Computed values

We ran QSGW with the vertex on tetragonal In₂AsP (space group P4̄m2) and found that its Eg (QSGW with vertex corrections) is 0.91 eV and its minimum direct band gap from QSGW with vertex corrections is 0.91 eV. We ran QSGW with the vertex on tetragonal Bi₂HfO₄S (space group P4/mmm) and found that its Eg (QSGW with vertex corrections) is 2.06 eV and its minimum direct band gap from QSGW with vertex corrections is 2.56 eV. We ran QSGW with the vertex on monoclinic Ag₂Ga₂Se₃S (space group C2) and found that its Eg (QSGW with vertex corrections) is 1.95 eV and its minimum direct band gap from QSGW with vertex corrections is 1.95 eV. When rhombohedral LiNbO₃ (space group R3c) is calculated with QSGW with the vertex, the Eg (QSGW with vertex corrections) is 6.14 eV and the minimum direct band gap from QSGW with vertex corrections is 6.19 eV. Experiment gives it an optical gap of 3.78 eV (single crystal, indirect, non-reduced crystal, optical absorption) and a smallest direct gap of 4.12 eV (optical absorption).